First-principles data

triclinic MnHAsO3 (P-1) was studied in r2SCAN+U, where its computed least direct gap equals 3.73 eV.

Within r2SCAN meta-GGA, orthorhombic intermetallic Dy2Pt4Ga3 (Cmce) is found to have a formation energy of -1.11 eV/atom.

orthorhombic InSiHS (Pmn2_1) was studied in r2SCAN+rVV10, where its volume equals 21.7 Å³/atom.

2H-silicon carbide (P6_3mc) (-0.5% biaxial strain in the (10-10) plane) was studied in DFT (PBEsol), where its bulk modulus equals 229 GPa. Experiment gives unstrained SiC (β (cubic), F-43m) a bulk modulus of 224 GPa.

Within DFT (PBE), Ba3Lu4O9 (R32) is found to have a volume of 16.5 Å³/atom. Measurements on Ba3Lu4O9 (R3) find a volume of 16.24 Å³/atom (diffraction).

Within r2SCAN meta-GGA, MgFeInS4 (Imma) is found to have a density of 3.75 g/cm³, an energy above competing phases of 58 meV/atom and a cohesive energy of 3.84 eV/atom.

trigonal silver tantalum niobium sulfide AgTaNbS4 (P3m1) was studied in r2SCAN+rVV10, where its formation energy equals -1.05 eV/atom.

monoclinic BiSb3Se4Te2 (Pm) (+3% biaxial strain in the (001) plane) was studied in PBE+D3, where its energy relative to the unstrained cell equals 11.87 meV/atom and its mean in-plane stress, positive in tension equals 2.040 GPa.

Ba2ZnTeO6 (C2/m) was studied in r2SCAN meta-GGA, where its density equals 6.63 g/cm³, its energy above competing phases equals -41 meV/atom and its cohesive energy equals 4.69 eV/atom.

L11 PtCu (R-3m) was studied in SevenNet-0 (machine-learned potential) (remark: without LO-TO splitting), where its highest zone-center phonon frequency equals 241 cm-1.

rock-salt LaS (Fm-3m) (-2% biaxial strain in the (001) plane) was studied in DFT (PBEsol), where its phonon-limited resistivity at 300 K equals 13.0 μΩ cm. In experiments on unstrained LaS (NaCl type, Fm-3m), the resistivity is 30 μΩ cm.

rhombohedral molybdenum aluminum boride MoAl3B8 (R-3m) was studied in r2SCAN meta-GGA, where its volume equals 8.6 Å³/atom.

trigonal TaSiC2 (P3m1) was studied in rev-vdW-DF2, where its computed band gap equals 0.00 eV.

Within r2SCAN meta-GGA, NiAlSi (P4/nmm) is found to have a density of 4.56 g/cm³, a cohesive energy of 4.78 eV/atom and a states at Fermi level of 0.306 per eV per atom.

Within r2SCAN meta-GGA, cubic intermetallic LiVIrIn (F-43m) is found to have a formation energy of -0.36 eV/atom.

Within DFT (PBE), Ta4Os2B3 (Pmma) is found to have a volume of 12.9 Å³/atom.

α-germanium monotelluride (R3m) (-1.6% biaxial strain in the (0001) plane) was studied in HSE06@PBE, where its computed smallest direct gap equals 1.067 eV.

Within r2SCAN meta-GGA, Na2S (P3m1) is found to have a computed band gap of 2.94 eV.

Within HSE06+D3, rhombohedral lead bismuth selenide PbBi2Se4 (R-3m) is found to have a computed least direct gap of 0.59 eV, a density of 8.23 g/cm³ and an energy above competing phases of 1 meV/atom. In the lab, it shows a band gap of 0.32 eV.

Within BEEF-vdW, tetragonal scandium copper silicide ScCu2Si2 (I4/mmm) is found to have a net magnetic moment of 0.00 μB/atom.

triclinic TiBr2Cl (P-1) was studied in r2SCAN+rVV10, where its computed least direct gap equals 0.75 eV.

Within PBE+D3(BJ), a sheet of 3R-MoS2 (R3m) (5 layers) is found to have a cleavage energy of 0.55 J/m2.

cubic intermetallic VMnCo2 (Fm-3m) was studied in DFT (PBEsol), where its phonon-limited resistivity at 300 K along the best direction equals 17.91 μΩ cm, its mean spin polarisation of a current that phonons alone scatter equals -36 %, its size of the mean spin polarisation of a current that phonons alone scatter equals 36 % and its largest spin polarisation along any direction of a current that phonons alone scatter equals 36 %.

Within DFT (PBE), cubic vanadium iron antimonide VFeSb (F-43m) is found to have a shear modulus of 60 GPa and a Young's modulus of 160 GPa.